Calculated properties

crystal, space group, system, method, remark, result, experimental value
monoclinic GaV8C4, "C2/m, No. 12", dilute limit of Ge doping, DFT-r2SCAN, -, enthalpy of solution of Ge -0.63 eV; solution energy of Ge at the solubility limit 0.03 eV; ΔV_rel(Ge) -0.6 Å3, -
monoclinic Ba2SiSe5, "Cm, No. 8", -, r2SCAN+rVV10 and r2SCAN, -, frequency of the strongest Raman-active phonon 266 cm⁻¹; percent of the area under the Raman spectrum due to the strongest band 27; Raman scattering efficiency S of the strongest mode 2000 ×10⁻⁹ per cm per sr; total Raman efficiency S_tot 7500 ×10⁻⁹ per cm per sr; average high-frequency dielectric constant ε_∞ 5.62, -
WPtAu, P4/nmm, -, DFT-r2SCAN, -, W 5d PDOS at E_F (states/eV/W atom) 0.53; Pt 5d PDOS at E_F (states/eV/Pt atom) 0.28; Au 5d PDOS at E_F (states/eV/Au atom) 0.11, -
monoclinic Ga2PtBr8, "C2/m, No. 12", -, r2SCAN+rVV10, -, ΔE(VB1–VB2) 0.00 eV, -
cubic InRh2Y, "Fm-3m, No. 225", -, DFT-r2SCAN, -, 11 component of the elastic stiffness tensor in Voigt notation 209 GPa; 12 component of the elastic stiffness tensor in Voigt notation 108 GPa; 44 component of the elastic stiffness tensor in Voigt notation 65.9 GPa, -
orthorhombic CuTa5, "Cmmm, No. 65", -, DFT-HSE06, -, lowest zone-centre optic mode frequency (negative when imaginary) 78.78 cm⁻¹, -
Sr2AlRhO6, Fm-3m, -, DFT-r2SCAN, -, ε_2^inter(3 eV) 0.75; ε_2^inter(5 eV) 3.1, -
tetragonal Ni2HfB2, "I4/mmm, No. 139", -, DFT-r2SCAN, -, real part ε_1 of the complex permittivity for 633 nm light -6.0; imaginary part of the relative permittivity at 633 nm 17, -
orthorhombic Ni2ScCaSi4, "Amm2, No. 38", -, DFT-r2SCAN, -, L* (CIELAB colour) 74; redness (a*) -1; CIELAB yellow-blue coordinate b* -1; CIELAB chroma 1, -
tetragonal ZnMgTe2, "I-42d, No. 122", -, r2SCAN and r2SCAN+rVV10, -, wavenumber of the highest-lying longitudinal polar phonon 282 cm⁻¹, -
orthorhombic TiBrCl3, "Pmn21, No. 31", -, r2SCAN+rVV10, -, m_e* 17.00 m₀, -
tetragonal Pd3Zr, "I4/mmm, No. 139", -, BEEF-vdW, doubtful: it includes the strain energy of another functional's geometry, formation energy per atom -0.7 eV/atom, "Pd3Zr (P63/mmc): formation enthalpy -337.6 kJ/mol (powder, direct synthesis calorimetry)"
cubic zinc polonide (ZnPo), "F-43m, No. 216", -, HSE06+D3, -, formation energy per atom -0.3 eV/atom, -
2H-CuScO2, "P63/mmc, No. 194", "uniaxial [1-100] strain of -3%, laterally clamped", DFT-PBEsol, -, "lowest zone-centre optic mode frequency (negative when imaginary) 45.01 cm⁻¹; relative permittivity ε_r (electronic contribution, averaged over directions) 6.201; orientationally averaged refractive index in the long-wavelength limit 2.490", -
monoclinic V2Li2O5F2, "Cc, No. 9", -, DFT-r2SCAN, -, computed E_g 2.5 eV, -
monoclinic RhNiY4, "C2/c, No. 15", -, DFT-r2SCAN, -, real part ε_1 of the complex permittivity for 633 nm light -0.36; imaginary part of the relative permittivity at 633 nm 14, -